Within r²SCAN, fcc Sr is found to have a volume of 56.8 Å³/atom. As measured, it has a volume of 56.32 Å³/atom (diffraction).

Mg4Te3Se (Cm) was studied in GGA-PBEsol, where its volume equals 31.4 Å³/atom.

MgHg2S3 (I-4m2) was studied in GGA-PBEsol, where its volume equals 24.4 Å³/atom.

Within GGA-PBE, monoclinic ordered RuGe0.5Si0.5 (P2_1) is found to have a volume of 14.0 Å³/atom.

Within LDA, trigonal AlAg (P-3m1) is found to have a volume of 15.9 Å³/atom. In experiments on AlAg (R-3m), the volume is 17.18 Å³/atom (diffraction).

cubic Au6PdGd (Fm-3m) was studied in r²SCAN, where its volume equals 18.5 Å³/atom.

Within r²SCAN, tetragonal ordered Ge0.75Si0.25 (P-4m2) is found to have a volume of 22.0 Å³/atom.

Within r2SCAN+rVV10, rhombohedral Zr2CuCa3N4 (R3m) is found to have a volume of 14.9 Å³/atom.

Fe2AlB2 (Cmmm) was studied in r²SCAN, where its volume equals 9.1 Å³/atom. When it is measured, the volume is 9.28 Å³/atom (diffraction).

Within PET-MAD-S 1.6 (machine-learned potential), tetragonal Cu2GePAs (P4mm) is found to have a volume of 17.2 Å³/atom.

Within r²SCAN, tetragonal In8Ca (I4/mmm) is found to have a volume of 26.4 Å³/atom.

rhombohedral Mo4Cu3Te8Br3 (R3) was studied in r²SCAN, where its volume equals 25.7 Å³/atom.

tetragonal Al2YLaO6 (I-42m) ((001) in-plane biaxial strain of -2.4%) was studied in GGA-PBEsol, where its volume equals 10.1 Å³/atom.

LiSbSe2 (Pmmn) was studied in MACE-MPA-0 (machine-learned potential), where its volume equals 23.8 Å³/atom.

Within GGA-PBEsol, Ga2AlNAs2 (Imm2) is found to have a volume of 18.0 Å³/atom.

Within BEEF-vdW, ZrAl3-type InPd3 (I4/mmm) is found to have a volume of 16.9 Å³/atom.